Computed values

According to r²SCAN+rVV10, triclinic C26H38N4NiO4 (space group P-1, #2) has a hole band mass in a direction inclined at 6° to [100] of 4.3 m_e and a hole mass m_h at 14° off the b-axis of 28 m_e.

According to r2SCAN meta-GGA, tetragonal La3Y2Mg (space group P4/mmm, #123) has a number of electrons in occupied 5d states per La atom of 2.5, an occupied La 5d band center relative to the Fermi level of -1.03 eV, a number of electrons in occupied 4f states per La atom of 0.1, an occupied La 4f band center relative to the Fermi level of -0.62 eV, a number of electrons in occupied 4d states per Y atom of 1.8 and an occupied Y 4d band center relative to the Fermi level of -0.84 eV.

At the HSE06 hybrid DFT level, monoclinic Ca2ZnH3O3F3 (space group Cm, #8) (remark: doubtful: it includes the strain energy of another functional's geometry) shows a ΔE_mix vs. R3m CaHOF and R3m ZnHOF of 6.309 meV per atom.

As measured, Bi2Te3 (R-3m) has a shear modulus of 18 GPa (polycrystal, 300 K, resonant ultrasound) and a Young's modulus of 47 GPa (polycrystal, 300 K, resonant ultrasound). According to r²SCAN+rVV10, rhombohedral Bi2Te3 (space group R-3m) has a shear modulus μ of 18 GPa and a Young's modulus of elasticity of 45 GPa.